Computed values

[r²SCAN+rVV10] Au₂SrBr₈ in I422, no. 97: volume = 31.0 Å3/atom
[r²SCAN+rVV10] PtSr₆N in C2/m, no. 12: volume = 37.9 Å3/atom
[DFT (r2SCAN)] Al₇Cu₅Ca in Imm2, no. 44: volume = 14.7 Å3/atom
[r²SCAN+rVV10] Sn₂Cs₂O₃ in Pnma, no. 62: volume = 26.2 Å3/atom; vs experimental value: volume 26.63 Å³/atom (diffraction)
[DFT (r2SCAN)] GaScY in P-62m, no. 189: volume = 23.9 Å3/atom
[DFT (r2SCAN)] ZrHfSb in Pnma, no. 62: volume = 22.3 Å3/atom
[DFT (r2SCAN)] Ru₃Ti₂Si in Cmmm, no. 65: volume = 13.7 Å3/atom
[PET-OMat-S (machine-learned potential)] CoNiAs in F-43m: volume = 13.2 Å3/atom
[hybrid DFT (HSE06)] Pt5In in P-62m: volume = 15.9 Å3/atom
[PET-MAD-S 1.6 (machine-learned potential)] GeTe₂ in Fdd2, no. 43: volume = 38.1 Å3/atom
[r²SCAN+rVV10] VSnO₄ in Cmmm, no. 65: volume = 10.8 Å3/atom
[DFT (r2SCAN)] Rh₂RuV in P4/mmm, no. 123: volume = 13.4 Å3/atom
[DFT (r2SCAN)] HfMgN₂ in P-6, no. 174: volume = 16.7 Å3/atom
[DFT (r2SCAN)] Rh₂Ni₅Cr in I4/mmm, no. 139: volume = 11.7 Å3/atom
[DFT-PBEsol] TaSr₂NO₃ in Cmcm, no. 63, biaxially strained by -3.6% in the (010) plane: volume = 13.9 Å3/atom
[DFT (r2SCAN)] CoTi₃S₆ in R-3, no. 148: volume = 16.5 Å3/atom
[r²SCAN+rVV10] PaGa₂TlCl₈ in P2/m, no. 10: volume = 30.9 Å3/atom
[DFT (r2SCAN)] Ti6Al2O in Fm-3m: volume = 15.0 Å3/atom
[DFT (r2SCAN)] Ga₂Ag₃Dy in P6/mmm, no. 191: volume = 19.6 Å3/atom
[DFT (r2SCAN)] Sn₇Ge₄Si in P3m1, no. 156, biaxially strained by +2.4% in the (0001) plane: volume = 30.8 Å3/atom
[DFT (r2SCAN)] B2 MnNi in Pm-3m, no. 221: volume = 12.4 Å3/atom; vs experimental value: volume 13.23 Å³/atom (diffraction)
[rev-vdW-DF2] BeCu2SnSeS3 in P1, at 20 GPa: volume = 15.7 Å3/atom
[DFT (r2SCAN)] Ag₂SmGe₂ in I4/mmm, no. 139: volume = 20.0 Å3/atom
[r²SCAN+rVV10] GeSeS3 in I-42m: volume = 27.2 Å3/atom